Q: What does PBEsol give for YScInN3 (space group I4mm)?
A: The hole mass (harmonic mean over directions) is 0.378 m_e, the shear modulus (Hill average) is 109.7 GPa, the Young's modulus (Hill average) is 273.0 GPa, the elastic constant C11 is 345.7 GPa and the elastic constant C12 is 74.82 GPa.

Q: What does r2SCAN give for the 193Ir Mössbauer spectrum of ZrTaMoIr (space group F-43m)?
A: The isomer shift against Ir metal (Ir) is 1.32 mm/s and the quadrupole splitting (Ir) is 0.00 mm/s.

Q: What does r2SCAN give for hexagonal MnPt5 (space group P-62m, #189)?
A: The states at the Fermi level is 1.36 per eV per atom.

Q: What does AM05 give for BaCuBi (space group P-6m2)?
A: The volume is 29.9 Å³ per atom.
In the lab, BaCuBi (P63/mmc) shows a volume of 30.43 Å³/atom (diffraction).

Q: What does r2SCAN give for triclinic Pt2Ag2Au5 (space group P-1, #2)?
A: The shear modulus is 34.2 GPa, the Young's modulus is 95.9 GPa, the Poisson ratio is 0.40, the density is 17.4 g/cm³, the hydrostatic bulk modulus is 164 GPa and the universal anisotropy index is 0.99.

Task: estimate the r2SCAN result for DyAlGe (space group Cmcm).
Answer: quadrupole coupling size (Ge) 30.1 MHz and highest NQR line (Ge) 4.93 MHz

Q: What does r2SCAN + SOC give for holes in RbNbB2O6 (space group Pmn21)?
A: The Seebeck coefficient at 900 K (doping 1e+18 per cm³) is 799 μV/K, the Seebeck coefficient at 900 K (doping 1e+19 per cm³) is 601 μV/K, the Seebeck coefficient at 900 K (doping 1e+20 per cm³) is 402 μV/K and the Seebeck coefficient at 900 K (doping 1e+21 per cm³) is 204 μV/K.

Task: estimate the r2SCAN result for tetragonal Ca2Rh4ZnSn3 (space group P-4m2, #115).
Answer: electrons per atom (filled shells, Rh 4d) 8.6, band centre from the Fermi level (filled shells, Rh 4d) -2.36 eV, electrons per atom (filled shells, Zn 3d) 10, band centre from the Fermi level (filled shells, Zn 3d) -7.17 eV, electrons per atom (filled shells, Sn 5s) 1.5 and band centre from the Fermi level (filled shells, Sn 5s) -8.00 eV

Q: What does r2SCAN+U give for Rb2PuI4Br2 (space group C2/m)?
A: The magnetic moment is 0.00 μB per atom.

Q: What does r2SCAN give for NaGdMgWO6 (space group P21) (at 600 K)?
A: The median free path (heat carriers) is 23 nm, the median speed (heat carriers) is 2.9 km/s and the median lifetime (heat carriers) is 7.0 ps.

Q: What does PBEsol give for orthorhombic CsRbHg4As2 (space group Pmm2, #25)?
A: The density is 7.593 g/cm³, the mean distance to the nearest neighbour is 3.019 Å, the lattice constant a is 4.400 Å, the lattice constant b is 7.852 Å, the lattice constant c is 7.411 Å and the mean distance from the Hg site to its 6 nearest neighbours is 3.064 Å.

Task: estimate the HSE06+BSE result for monoclinic C4H8N2O3 (space group P2_1, #4).
Answer: binding energy of the lowest direct exciton 2.913 eV, energy of the lowest bright exciton 5.153 eV and refractive index at 589 nm with excitons 1.709

Q: What does HSE06 + SOC give for electron transport in triclinic KHSeO3 (space group P-1, #2)?
A: The Seebeck coefficient at 900 K (doping 1e+18 per cm³) is -748 μV/K, the Seebeck coefficient at 900 K (doping 1e+19 per cm³) is -549 μV/K, the Seebeck coefficient at 900 K (doping 1e+20 per cm³) is -352 μV/K and the Seebeck coefficient at 900 K (doping 1e+21 per cm³) is -165 μV/K.

Q: What does r2SCAN give for monoclinic Cu2ZnGeSeSTe2 (space group Cm, #8)?
A: The lowest optical phonon at the zone centre (negative if imaginary) is 57.72 cm⁻¹.

Task: estimate the r2SCAN result for rhombohedral Zr2Mn3Ir (space group R-3m, #166).
Answer: states at Fermi level with spin-orbit coupling 0.81 per eV per atom and cohesive energy with spin-orbit coupling 5.01 eV/atom

Task: estimate the r2SCAN+rVV10 result for orthorhombic BaPtBi2 (space group Cmmm, #65).
Answer: bulk modulus 55 GPa

Q: What does HSE06 give for Zr6RuRh (space group I4/mmm) (-3.6% biaxial strain in the (001) plane, other dimensions held)?
A: The density of states within about 0.2 eV of the Fermi level is 0.575 states/eV per atom, the energy relative to the unstrained cell is 53.23 meV/atom and the mean in-plane stress, positive in tension is -12.77 GPa.

Task: estimate the r2SCAN+rVV10 result for orthorhombic FeGeOSe (space group Pca2_1, #29).
Answer: energy above hull 224 meV/atom, cohesive energy 4.31 eV/atom and density 5.09 g/cm³

Task: estimate the r2SCAN with HSE06 band edges result for interstitial S in ZnBe2S3 (space group Fdd2) (in the growth that favours it most).
Answer: formation energy with Fermi level in mid gap 2.93 eV

Task: estimate the r2SCAN result for tetragonal ZrGa3 (space group I4/mmm, #139).
Answer: plasma frequency 5.22 eV, rms Fermi velocity 8.30 ×10⁵ m/s, resistivity times mean free path 15.5 ×10⁻¹⁶ Ω m², lowest plasma frequency 4.87 eV, highest plasma frequency 5.38 eV and resistivity times mean free path along best axis 15.1 ×10⁻¹⁶ Ω m²

Task: estimate the r2SCAN result for orthorhombic Ti3VIr2 (space group Pmmm, #47).
Answer: mean Bader basin volume (Ti) 10.0 Å³, mean Bader basin volume (V) 16.0 Å³ and mean Bader basin volume (Ir) 21.8 Å³

Task: estimate the r2SCAN result for tetragonal Ti5InSb2 (space group I4/mcm, #140).
Answer: reflectance (450 nm) 41 %, reflectance (550 nm) 45 %, reflectance (633 nm) 48 % and reflectance (650 nm) 49 %

Q: What does PBEsol give for monoclinic Co8AgPd (space group C2/m, #12)?
A: The density is 9.849 g/cm³, the mean distance to the nearest neighbour is 2.409 Å, the lattice constant a is 4.309 Å, the lattice constant b is 13.04 Å, the lattice constant c is 4.307 Å and the β of the conventional cell is 107.1 °.

Task: estimate the r2SCAN + SOC result for monoclinic Cu2ZrTeSeS (space group C2/m, #12) (remark: The undoped crystal's own electrons and holes change the coefficient by 10 μV/K or more up to 10¹⁹ per cm³ at 600 K and up to 10¹⁹ at 900 K, and the second set's often at heavier doping and lower temperature too. Those values hang on the gap, and on giving electrons and holes the same relaxation time. r2SCAN usually makes a gap too narrow. HSE06 gives these bands a gap of 0.70 eV).
Answer: undoped Seebeck coefficient (300 K) 276 μV/K, undoped Seebeck coefficient (600 K) 163 μV/K and undoped Seebeck coefficient (900 K) 123 μV/K

Task: estimate the DD-r2SCANH result for hexagonal delafossite ScCuO2 (uniaxial [0001] strain of -2%).
Answer: calculated smallest direct gap 4.152 eV
In experiments on unstrained ScCuO2 (3-layer polytype, R-3m), the optical gap is 3.88 eV (powder, UV-vis absorption spectra).

Task: estimate the r2SCAN result for Sr2Ag2Au (space group C2/m).
Answer: interband ε2 (3 eV) 5.2 and interband ε2 (5 eV) 3.9

Q: What does r2SCAN+rVV10 give for RbAg2PSe4 (space group I222)?
A: The electron density of states mass is 0.82 m_e, the effective density of conduction states at 300 K is 1.9e+19 per cm³, the distance to the next conduction band is 1.35 eV, the hole mass is 0.40 m_e, the hole density of states mass is 0.39 m_e and the effective density of valence states at 300 K is 6.1e+18 per cm³.

Q: What does HSE06 give for the (10-10) surface of trigonal HfZr2Ru3 (space group P-3m1, #164) (film thickness 3.9 Å) (remark: doubtful: it includes the strain energy of another functional's geometry)?
A: The surface energy is 2.71 J/m².

Q: What does r2SCAN+rVV10 give for 10H-PbI2?
A: The energy above hull is 0.0 meV/atom, the cohesive energy is 2.74 eV/atom, the density is 6.02 g/cm³ and the formation energy with spin-orbit coupling is -0.645 eV/atom.
In experiments on PbI2 (CdI2 type, P-3m1), the density is 6.211 g/cm³ (X-ray density). In experiments on PbI2 (P-3m1), the cohesive energy is 139.7 kcal/mol and the formation enthalpy is -175.5 kJ/mol, or -0.6063 eV/atom (standard enthalpy quoted from a thermochemical table).

Task: estimate the evGW0@r2SCAN result for cubic NaCaP (space group F-43m, #216).
Answer: calculated band gap 3.14 eV

Task: estimate the HSE06 result for monoclinic BaZnFeF7 (space group P2_1/c, #14).
Answer: calculated band gap 5.09 eV

Q: What does r2SCAN+rVV10 with HSE06 band edges give for the V_H defect in monoclinic CsOH·3H2O (space group P2_1/c, #14) (atomic position 4e: 0.35, 0.66, 0.41)?
A: The zero phonon line (electron capture at charge 0) is 4.63 eV, the relaxation energy (electron capture at charge 0) is 2.72 eV, the mean phonon energy (electron capture at charge 0) is 115 meV, the classical barrier to nonradiative capture (electron capture at charge 0) is 0.33 eV, the emission peak if radiative (electron capture at charge 0) is 1.91 eV and the emission width at 300 K (electron capture at charge 0) is 1.33 eV.